C$_{18}$H$_{28}$Cl$_{4}$N$_{4}$O$_{10}$S$_{2}$Zn in P$\bar{1}$ | r2SCAN+rVV10 | mean Bader charge (Cl): -0.17 e
RbAg3S2 in C2/m, Dy on Ag's site, site 4i at 0.4 0 0.35, in the growth that favours it most | r2SCAN with HSE06 band edges (remark: further charges may be stable) | formation energy with Fermi level in mid gap: 1.59 eV
Cd1 Se1 in R3m | r2SCAN + spin-orbit coupling (remark: The undoped crystal's own electrons and holes change the coefficient by 10 μV/K or more up to 10¹⁸ per cm³ at 900 K, and the second set's often at heavier doping and lower temperature too. Those values hang on the gap, and on giving electrons and holes the same relaxation time. r2SCAN usually makes a gap too narrow. HSE06 gives these bands a gap of 1.44 eV) | undoped Seebeck coefficient (a, 600 K): -665 μV/K | undoped Seebeck coefficient (a, 900 K): -442 μV/K | undoped Seebeck coefficient (c, 600 K): -688 μV/K | undoped Seebeck coefficient (c, 900 K): -464 μV/K
Ir1 Nb2 Pd1 in P4/mmm, 193Ir Mössbauer spectrum | r2SCAN | isomer shift against Ir metal (Ir): 1.23 mm/s
C10H20MoN2O2 in P-1 | HSE06 | calculated least direct gap: 3.08 eV | calculated band gap with spin-orbit coupling: 3.07 eV
Co2 Ge1 Si1 Sr1 in I4mm | TM | volume: 16 Å³/atom
Ba2V5As5 in I4/m, double counting: fixed, bands: pbesol, kelvin: 600 | PBEsol+DMFT at 600 K with a fixed double counting, paramagnetic | paramagnet's gap by DMFT: 0.0 eV | mass enhancement by DMFT: 1.46 | electronic heat capacity coefficient γ by DMFT, per formula unit: 29.7 mJ/(mol K²) | paramagnet's largest lasting local moment along one axis by DMFT: 0.48 μB | largest instantaneous local moment along one axis by DMFT: 1.94 μB
CoTiO3 in R-3 | rVV10 | spin moment of Co: 2.41 μB; vs experiment: ordered moment = 3.08 μB (ilmenite, for Co, 1.5 K, neutron powder diffraction)
As1 Cu1 Se2 in Pnma | r2SCAN+rVV10 | electron mass within layers: 0.26 m_e | electron density of states mass: 1.3 m_e | effective density of conduction states at 300 K: 3.5e+19 per cm³ | distance to the next conduction band: 0.00 eV | hole mass: 0.62 m_e | hole mass within layers: 0.47 m_e
Ga4 La1 Nd3 O12 in Pm | r2SCAN (remark: 4f moments left out) | net moment: 0.0 μB/atom
S4 V5 in I4/m | r2SCAN | states at the Fermi level per eV per atom of its element (V 3d): 0.43 | states at the Fermi level per eV per atom of its element (S 3p): 0.069
NaCl-type TbP, hole-type charge carriers | r2SCAN + spin-orbit coupling (remark: The undoped crystal's own electrons and holes change the coefficient by 10 μV/K or more up to 10²⁰ per cm³ at 300 K, up to 10²¹ at 600 K and up to 10²¹ at 900 K, and the second set's often at heavier doping and lower temperature too. Those values, of which some even have their sign reversed, hang on the overlap, and on giving electrons and holes the same relaxation time. r2SCAN can close a real gap. In the DFT code and without spin-orbit coupling, HSE06 gives these bands no gap) | Seebeck coefficient at 300 K (doping 1e+18 per cm³): -4 μV/K | Seebeck coefficient at 300 K (doping 1e+19 per cm³): -4 μV/K | Seebeck coefficient at 300 K (doping 1e+20 per cm³): -3 μV/K | Seebeck coefficient at 300 K (doping 1e+21 per cm³): 11 μV/K